Simulation summary

Formula  Symmetry  Case  observed  Theory  Remark  Result
TaAu  P4/nmm, tetragonal  -  -  MN12-L  -  density of states within about 0.2 eV of the Fermi level 0.736 states/eV per atom; mean Fermi velocity 5.416 10⁵ m/s
CoNiAl2  P4/mmm, tetragonal  -  -  LDA+SOC  -  density of states within about 0.2 eV of the Fermi level 0.584 states/eV per atom
BaSr2Hg4  Immm, orthorhombic  -  -  r²SCAN+SOC  -  density of states within about 0.2 eV of the Fermi level 0.708 states/eV per atom
Mo3Rh  Pm-3n  -  -  r²SCAN  -  density of states within about 0.2 eV of the Fermi level 1.256 states/eV per atom
VMo3N4  P-6m2  +1.2% shear strain between [0001] and [1-100]  -  HSE06  -  density of states within about 0.2 eV of the Fermi level 0.285 states/eV per atom
Mg3Pd4Al  I4/mmm, tetragonal  -  -  SG4  -  density of states within about 0.2 eV of the Fermi level 0.399 states/eV per atom
Ti3Cu4  I4/mmm, tetragonal  -  ordered moment 0.17 μB (single crystal, for Ti, 5 K, single-crystal neutron diffraction)  r²SCAN  -  density of states within about 0.2 eV of the Fermi level 0.398 states/eV per atom; spin polarisation near the Fermi level -6.11 %; largest spin moment on one atom 0.388 μB
NpFe2Si2  I4/mmm, tetragonal  under biaxial strain of +4.5% in the (001) plane  -  GGA-PBEsol  -  density of states within about 0.2 eV of the Fermi level 2.038 states/eV per atom; spin polarisation near the Fermi level 69.99 %; largest spin moment on one atom 3.183 μB; energy relative to the unstrained cell 52.32 meV/atom
LaNi3Si  P4mm  on the lattice of LaPd3Si  -  HSE06  -  density of states within about 0.2 eV of the Fermi level 0.557 states/eV per atom
MoCo2Al3  P4/mmm, tetragonal  -  -  mBEEF  -  density of states within about 0.2 eV of the Fermi level 0.557 states/eV per atom
Co2PdPt4  I4mm  -  -  r²SCAN  -  density of states within about 0.2 eV of the Fermi level 1.025 states/eV per atom; spin polarisation near the Fermi level -43.13 %; largest spin moment on one atom 2.180 μB
CaCuAl  I4/mmm  (100) surface, 8.6 Å film  -  r²SCAN  doubtful  density of states within about 0.2 eV of the Fermi level 0.427 states/eV per atom
HfZr4Au  P4/mmm  -  -  LDA (VWN)  -  density of states within about 0.2 eV of the Fermi level 1.136 states/eV per atom
Ga2Al3O8  C2/m  (100) surface, 13.5 Å film  -  LDA  -  density of states within about 0.2 eV of the Fermi level 0.571 states/eV per atom
Hf2GaAl3  R-3m, rhombohedral  -  -  HISS  -  density of states within about 0.2 eV of the Fermi level 0.224 states/eV per atom
Sc4SbTe4  I4/m  -  -  GGA-PBEsol  -  density of states within about 0.2 eV of the Fermi level 0.315 states/eV per atom
LaNiBi2  P4/nmm  -  -  LDA  -  density of states within about 0.2 eV of the Fermi level 0.687 states/eV per atom
GaAl2C  P6_3/mmc, hexagonal  (10-10) surface, 7.9-Å-thick slab  -  GAM  -  density of states within about 0.2 eV of the Fermi level 0.206 states/eV per atom
WTiSi3C5  P3m1, trigonal  -  -  SCAN+rVV10  doubtful: the cell's symmetry or starting geometry may have kept it from a lower structure  density of states within about 0.2 eV of the Fermi level 0.308 states/eV per atom
cubic titanium trialuminide  -  [110] axis strained uniaxially by +0.5%  -  LDA  -  density of states within about 0.2 eV of the Fermi level 0.580 states/eV per atom; mean Fermi velocity 5.235 10⁵ m/s; energy relative to the unstrained cell 0.241 meV/atom; uniaxial stress, positive in tension 1.012 GPa
Pd5SnPb  P4/mmm, tetragonal  [001] axis strained uniaxially by +1%  -  MS1  -  density of states within about 0.2 eV of the Fermi level 0.248 states/eV per atom
YAg5As  P4/mmm  -  -  vdW-DF3-opt2  -  density of states within about 0.2 eV of the Fermi level 0.460 states/eV per atom
Co4ZnAl3  P4/mmm  on the lattice of Co4ZnGa3  -  AM05  -  density of states within about 0.2 eV of the Fermi level 0.340 states/eV per atom
AuMgBi  F-43m, cubic  3 GPa  -  rSCAN  -  density of states within about 0.2 eV of the Fermi level 0.203 states/eV per atom; mean Fermi velocity 8.889 10⁵ m/s